r2SCAN + SOC run on In₄As₃P in Pmm2, #25, holes (remark: The undoped crystal's own electrons and holes change the coefficient by 10 μV/K or more up to 10¹⁸ per cm³ at 600 K and up to 10¹⁹ at 900 K, and the second set's often at heavier doping and lower temperature too. Those values, of which some even have their sign reversed, hang on the gap, and on giving electrons and holes the same relaxation time. r2SCAN usually makes a gap too narrow. HSE06 gives these bands a gap of 0.59 eV) finished: largest ratio of power factor to scattering time at 300 K with a thermopower of at least 100 μV/K in magnitude = 6.6 ×10¹⁰ W/(m K² s)
r2SCAN run on Mg₅In₂Al in I4/mmm, #139 finished: Bader volume averaged over Mg sites = 9.3 Å3, Bader volume averaged over In sites = 35.6 Å3, Bader volume averaged over Al sites = 56.3 Å3
r2SCAN+U run on Sr₂HoMoO₆ in P2₁/c, #14 finished: density of states effective mass for electrons = 1.7 m0, effective conduction band density of states (300 K) = 5.5e+19 cm^-3, energy separation to the next conduction band of the same spin = 0.00 eV, energy separation to the opposite-spin conduction band minimum = 0.51 eV, hole effective mass = 4.9 m0, density of states effective mass of holes = 4.4 m0
r2SCAN+U run on Pb₂VOF₆ in C2/c, #15 finished: V-projected spin moment magnitude from a calculation with spin-orbit coupling = 0.73 Bohr magnetons, net spin magnetisation including spin-orbit coupling = 1.00 μB per formula unit
r2SCAN with HSE06 band edges run on LiTa3O8 in C2/c, Ce on Li's site (remark: further charges may be stable) finished: number of unpaired spins in charge state +3 = 0.00, number of unpaired spins in charge state +2 = 1, number of unpaired spins in charge state +1 = 2
HSE06 run on CsRbAu2F8 in Imm2 finished: calculated E_gap = 4.87 eV
r2SCAN run on Y₂AuGe₂ in C2/m, #12 finished: Y 4d PDOS at E_F (states/eV/Y atom) = 0.77, Au 5d PDOS at E_F (states/eV/Au atom) = 0.10, Ge 4s PDOS at E_F (states/eV/Ge atom) = 0.026, Ge 4p PDOS at E_F (states/eV/Ge atom) = 0.25
HSE06 run on Li₄InF₇ in F4̄3m, #216 finished: calculated direct band gap = 8.11 eV, calculated electronic band gap E_g with SOC included = 8.10 eV
r2SCAN run on CuMnS₂ in I4̄2d, #122 finished: CIELAB lightness = 46, a* value = -10, yellowness (b*) = -18, CIELAB chroma = 21
PBEsol run on LiAgPb₂I₆ in R3, #146, P = 8 GPa (remark: without LO-TO splitting) finished: highest optical phonon frequency at Γ = 348 1/cm
HSE06 run on PbBiVO₅ in C2/m, #12, (111̄) slab, terminated by Pb over O, from the bulk band edges finished: surface electron affinity (EA) = 1.92 eV
r2SCAN+rVV10 run on tetragonal Ca₄P₂O (001) on a cubic RuSi (100) substrate finished: ideal work of separation = 2.27 J/m2, shortest interfacial contact distance = 2.41 Å, interface dipole = -1.61 eV
r2SCAN run on SrCuZn in P6̄m2, #187 finished: calculated E_gap = 0.00 eV
r2SCAN run on PtSn in Pnma, #62 finished: reflectivity (450 nm) = 57 %, reflectivity (550 nm) = 61 %, reflectivity (633 nm) = 58 %, reflectivity (650 nm) = 57 %
r2SCAN run on Ge₂TeS in P2₁/m, #11 finished: Te 5p-band center vs. VBM (occupied states) = -2.97 eV, 3p-projected electron count per S site in the occupied bands = 4.5, S 3p-band center vs. VBM (occupied states) = -3.76 eV
r2SCAN run on Ta₂RuPtSn₂ in I4̄2d, #122 finished: bulk modulus K = 183 GPa
r2SCAN run on NpSi in Cmcm, #63 finished: V/N = 22.5 Å³/atom; vs measured: volume = 21.04 Å³/atom (diffraction)
HSE06 run on BaCo₂Sn₂O₇ in C2/m, #12 finished: size of the largest magnetic moment inside any cobalt atomic sphere = 2.61 Bohr magnetons
r2SCAN run on Pd₂Au₇ in P3̄1m, #162 finished: ρλ along the worst axis = 10.7 ×10⁻¹⁶ Ω m²
r2SCAN+rVV10 run on C₁₄H₁₀O₄Sn in P1̄, #2 finished: energy above the convex hull = 261 meV/atom, E_coh = 5.27 eV/atom, volumetric mass density = 1.96 g cm⁻³, formation energy per atom including spin-orbit coupling = -0.228 eV/atom
r2SCAN + SOC run on MnV₂Te₄ in Fd3̄m, #227 finished: orbital moment of Mn for a-axis magnetisation = 0.030 Bohr magnetons, orbital moment of V for a-axis magnetisation = -0.061 Bohr magnetons, orbital moment of Te for a-axis magnetisation = 0.013 Bohr magnetons
r2SCAN run on Ba₃CrNp₂O₉ in P3̄m1, #164 finished: electron mass m* in the basal (ab) plane = 12 m0, electron effective mass along c = 26 m0
r2SCAN with HSE06 band edges run on interface between TiB₂ and In₂AsP (001) (remark: this method failed a lab check: a barrier's change between two contacts on one III–V crystal; this method failed a lab check: a barrier's change between two nitrides or other such compounds on Si or Ge) finished: electron barrier height = -0.13 eV, hole barrier height = 0.88 eV
r2SCAN run on Ti4AgN2 in Cmcm finished: optical dielectric constant (real part, 633 nm) = -0.34, ε″(633 nm) = 19